First-principles data

When demicheleite-(I) (BiSI) (space group Pnma, orthorhombic) is calculated with an optimally tuned hybrid (PBE-based), the tuned share of exact exchange at short range is 33.8 % and the spread of the Wannier function that it's tuned on is 2.97 Å².
We ran r²SCAN on NaSi<sub>2</sub>BO<sub>6</sub> (space group I4<sub>1</sub>/a, tetragonal) and found that its electronic permittivity is 2.39, its lowest optical vibration is 52 cm⁻¹, its highest vibration at Γ, with the longitudinal shift is 1202 cm⁻¹ and its width of negative permittivity between 770 and 1250 cm⁻¹ is 119 cm⁻¹.
When GaAuLi<sub>2</sub> (space group F-43m, cubic) is calculated with LAK, the density of states within about 0.2 eV of the Fermi level is 0.288 states/eV per atom and the mean Fermi velocity is 10.80 10⁵ m/s.
When M-YTaO4 (space group C2/c) is calculated with r²SCAN, the density is 7.54 g/cm³, the energy above competing phases is -62 meV/atom and the cohesive energy is 7.47 eV/atom. Experimentally, YTaO4 (phase not stated) has a density of 7.5 g/cm³ (Nb-activated phosphor).
We ran r²SCAN on ZnCo<sub>2</sub>Hf (space group Fm-3m, cubic) and found that its largest atomic moment is 1.18 μB, its magnetisation is 0.00 T, its size of the spin polarisation at Fermi level is 0.0 % and its lead of parallel spins over the best other order is -68 meV per magnetic atom.
When Zr<sub>3</sub>Sc<sub>3</sub>N<sub>2</sub>S<sub>4</sub> (space group R3m, rhombohedral) is calculated with r²SCAN, the formation energy is -1.95 eV/atom.
We ran r²SCAN on Ca<sub>2</sub>N (space group R-3m, rhombohedral) ((0001) plane strained biaxially by +1.5%) and found that its volume is 24.6 Å³/atom. As measured, unstrained Ca2N (R-3m) has a volume of 24.02 Å³/atom (298 K, diffraction).
When Ti<sub>2</sub>TaC<sub>2</sub>N (space group P-3m1, trigonal) is calculated with PET-OMat-S (machine-learned potential), the lowest optical phonon at the zone centre (negative if imaginary) is 137.1 cm⁻¹.
When TlSbSe<sub>2</sub> (space group R-3m, rhombohedral) is calculated with r²SCAN, the density is 6.97 g/cm³ and the cohesive energy is 2.81 eV/atom.
When AlTiN (space group I-4m2, tetragonal) is calculated with GGA-PBEsol, the density of states within about 0.2 eV of the Fermi level is 0.669 states/eV per atom, the elastic constant C11 is 192.0 GPa, the elastic constant C12 is 191.9 GPa, the elastic constant C13 is 129.2 GPa, the elastic constant C33 is 248.0 GPa and the elastic constant C44 is 17.12 GPa.
When Cu<sub>5</sub>LiSi<sub>2</sub> (space group Amm2, orthorhombic) is calculated with r²SCAN, the volume is 11.7 Å³/atom.
We ran r²SCAN on VMgO<sub>3</sub> (space group Pnma, orthorhombic) and found that its shear modulus is 56 GPa and its Young's modulus is 144 GPa.
When AgSrGe (space group P6<sub>3</sub>/mmc, hexagonal) is calculated with r2SCAN+rVV10, the net magnetic moment is 0.15 μB/atom.
We ran r2SCAN+rVV10 on V<sub>2</sub>Ni<sub>5</sub>O<sub>10</sub>F<sub>2</sub> (space group C2, monoclinic) and found that its volume is 10.6 Å³/atom.
When BGa<sub>2</sub>AlN<sub>4</sub> (space group P-42m, tetragonal) is calculated with GGA-PBEsol, the lowest optical phonon at the zone centre (negative if imaginary) is 199.7 cm⁻¹, the mean electronic relative permittivity is 5.501, the mean lattice thermal conductivity at 300 K is 83.09 W/(m K), the lattice thermal conductivity across the c axis at 300 K is 88.72 W/(m K), the lattice thermal conductivity along the c axis at 300 K is 71.84 W/(m K) and the mean lattice thermal conductivity at 300 K with a single isotope of each element is 90.31 W/(m K).
We ran r²SCAN on Re<sub>7</sub>Sr<sub>4</sub>O<sub>28</sub>Cl (space group P1, triclinic) (spin-paired calculation) and found that its formation energy is -2.20 eV/atom.
We ran r²SCAN on NiCa<sub>2</sub>LiN<sub>2</sub> (space group Pmmm, orthorhombic) and found that its density is 3.18 g/cm³, its energy above competing phases is -6 meV/atom, its cohesive energy is 4.10 eV/atom and its states at Fermi level is 0.20 per eV per atom.
We ran G₀W₀@r2SCAN on Au<sub>3</sub>K<sub>2</sub>RbAs<sub>2</sub> (space group R-3m, rhombohedral) (start: r²SCAN) and found that its least direct gap by G0W0 from r2SCAN is 1.67 eV and its excess of the least direct gap over the band gap by G0W0 from r2SCAN is 0.00 eV.
We ran r2SCAN+rVV10 on CaY2ThTe6 (space group Fdd2) and found that its density is 5.61 g/cm³, its energy above competing phases is 42 meV/atom and its cohesive energy is 4.84 eV/atom.
We ran r2SCAN+D4 on Cd<sub>3</sub>SCl<sub>4</sub> (space group R3m, rhombohedral) and found that its formation energy is -1.24 eV/atom.
We ran r²SCAN on TiFeSi (space group Pnma) and found that its shear modulus is 98 GPa and its Young's modulus is 245 GPa.
We ran r2SCAN+rVV10 on BiMgNa (space group P4/nmm, tetragonal) and found that its density is 4.99 g/cm³ and its cohesive energy is 2.35 eV/atom.
When PtAg<sub>2</sub>Cl<sub>6</sub> (space group R-3, rhombohedral) is calculated with r2SCAN+rVV10, the density is 5.20 g/cm³, the energy above competing phases is -64 meV/atom and the cohesive energy is 2.98 eV/atom.
We ran Boltzmann equation in PET-MAD, on a structure that the potential relaxed and DFT didn't on TiMg<sub>2</sub>O<sub>4</sub> (space group R3m, rhombohedral) (temperature: 300) and found that its mean lattice thermal conductivity at 300 K by the Boltzmann equation in a learned potential is 15.18 W/(m K), its lattice thermal conductivity in its best direction at 300 K by the Boltzmann equation in a learned potential is 15.85 W/(m K), its lattice thermal conductivity in its worst direction at 300 K by the Boltzmann equation in a learned potential is 14.84 W/(m K), its ratio of the best direction's lattice thermal conductivity to the worst's at 300 K by the Boltzmann equation in a learned potential is 1.07, its mean lattice thermal conductivity with one isotope of each element at 300 K by the Boltzmann equation in a learned potential is 15.39 W/(m K) and its mean width of the phonons, as a share of their frequency, at 300 K by the Boltzmann equation in a learned potential is 1.1 %.
When Ag<sub>3</sub>Ca<sub>5</sub> (space group I4/mcm, tetragonal) is calculated with GGA-PBE, the formation energy is -0.29 eV/atom.
We ran GGA-PBEsol on hexagonal LaCl<sub>3</sub> (space group P6<sub>3</sub>/m, hexagonal) ((0001) plane strained biaxially by -1.5%) and found that its volume is 25.3 Å³/atom.
We ran HSE06@PBE on GeSi5C6 (space group P3m1) (-4.5% biaxial strain in the (0001) plane, other dimensions held) and found that its calculated band gap is 2.29 eV.
When In<sub>2</sub>MgLu (space group P4/mmm, tetragonal) is calculated with GGA-PBEsol, the formation energy is -0.39 eV/atom.
We ran r2SCAN+U on CrMnNaF<sub>6</sub> (space group P321, trigonal) and found that its density is 3.60 g/cm³ and its energy above competing phases is -8 meV/atom. In experiments on it, the density is 3.52 g/cm³ (single crystal).
When PbNa<sub>2</sub>Cl<sub>6</sub> (space group P2<sub>1</sub>/c, monoclinic) is calculated with r2SCAN+rVV10, the mean voltage with Li down to 1.5 V is 3.09 V, the capacity for Li down to 1.5 V is 230 mAh/g and the change of volume with Li down to 1.5 V is 11 %.
We ran PBEsol+D3 on B1 CaS (2 GPa) and found that its volume is 21.3 Å³/atom. In the lab, CaS (Fm-3m) at ambient pressure shows a volume of 23.03 Å³/atom (diffraction).
When AlMnAu<sub>2</sub> (space group Fm-3m, cubic) is calculated with r²SCAN, the net magnetic moment is 1.03 μB/atom. Experiment gives AlMnAu2 (Fm-3m) a saturation moment per atom of 1.05 μB (L2_1).